Calculated properties

r2SCAN+rVV10 predicts that Ba2Ag2ThTe5 [C2/m] has a mean atomic volume of 34 Å³/atom.

HSE06 gives Ca3WO6 [R-3] a mean atomic volume of 14 Å³/atom. Experiment gives Ca3WO6 (P21/c) a volume of 12.91 Å³/atom (diffraction).

PBEsol predicts that Mg5Se3Te2 [Imm2] has a mean atomic volume of 29 Å³/atom.

LDA predicts that Sc<sub>2</sub>RbBr<sub>7</sub> [#65] has a mean atomic volume of 29 Å³/atom.

LDA gives Bi2Br4ICl [Cm] a mean atomic volume of 34 Å³/atom.

r2SCAN+rVV10 predicts that VSnYS<sub>5</sub> [#12] has a mean atomic volume of 23 Å³/atom.

r2SCAN predicts that SnCdMgO<sub>4</sub> [#74] has a mean atomic volume of 13 Å³/atom.

PET-MAD-S 1.6 (machine-learned potential) predicts that CdSrSi [#119] has a mean atomic volume of 27 Å³/atom.